Calculated properties

vdW-DF2 predicts that Cs2HgSn3S8 [P212121] has a lattice parameter a of 7.960 angstrom, a cell parameter along the b axis of 12.740 angstrom and a length of lattice vector c of 18.738 angstrom. Experiment gives it a = 7.667, b = 12.341, c = 17.901 Å (293 K, diffraction, on the paper's own axes). DFT-PBEsol predicts that ErPt2 [Fd-3m] has a lattice parameter a of 7.555 angstrom. In experiments on ErPt2 (Fd-3m), a = 7.575 Å (diffraction). vdW-DF2 gives C15 ZrMo2 [Fd-3m, #227] a lattice parameter a of 7.754 angstrom. In the lab, ZrMo2 (Fd-3m) shows a = 7.596 Å (C15). DFT-r2SCAN gives In2GaTe3 [P-3m1, #164] ((0001) biaxial strain, ε = -1%) a lattice parameter a of 4.278 angstrom, a length of lattice vector c of 10.74 angstrom, a calculated density of 6.657 g/cm3, a mean nearest-neighbour distance of 3.036 angstrom, a shortest bond length from In to its first coordination sphere of 3.043 angstrom and a longest In–X distance (X = first-shell neighbor) of 3.097 angstrom. DFT-r2SCAN gives NaO3 [P21, #4] (at p = 20 GPa) (remark: doubtful: the cell's symmetry or starting geometry may have kept it from a lower structure) a lattice parameter a of 4.061 angstrom, a cell parameter along the b axis of 3.185 angstrom, a length of lattice vector c of 5.889 angstrom, a calculated density of 3.247 g/cm3 and a volume change of -30.08 %. DFT-r2SCAN predicts that ferroelectric LiTaO3 (+3% axial strain in the [0001] direction) has a lattice parameter a of 5.095 angstrom, a length of lattice vector c of 14.21 angstrom, a calculated density of 7.355 g/cm3, a mean nearest-neighbour distance of 1.933 angstrom, a shortest bond length from Ta to its first coordination sphere of 1.906 angstrom and a longest Ta–X distance (X = first-shell neighbor) of 2.098 angstrom. In the lab, unstrained LiTaO3 (R3c) shows a density of 7.3 g/cm³. In the lab, unstrained LiTaO3 (ferroelectric rhombohedral R3c) shows a = 5.154, c = 13.776 Å (300 K, hexagonal setting, neutron powder diffraction). vdW-DF2 predicts that δ3-MoN has a lattice parameter a of 5.909 angstrom and a length of lattice vector c of 5.763 angstrom. In the lab, it shows a = 5.737, c = 5.619 Å (diffraction). DFT-HSE06 gives hexagonal ZnSe (-1.5% axial strain in the [11-20] direction) a lattice parameter a of 4.029 angstrom, a length of lattice vector c of 6.622 angstrom, a calculated density of 5.205 g/cm3, a mean nearest-neighbour distance of 2.459 angstrom, a shortest bond length from Se to its first coordination sphere of 2.459 angstrom and a longest Se–X distance (X = first-shell neighbor) of 2.471 angstrom. Measurements on unstrained ZnSe (wurtzite, P63mc) find a = 4.01, c = 6.54 Å and a density of 5.266 g/cm³.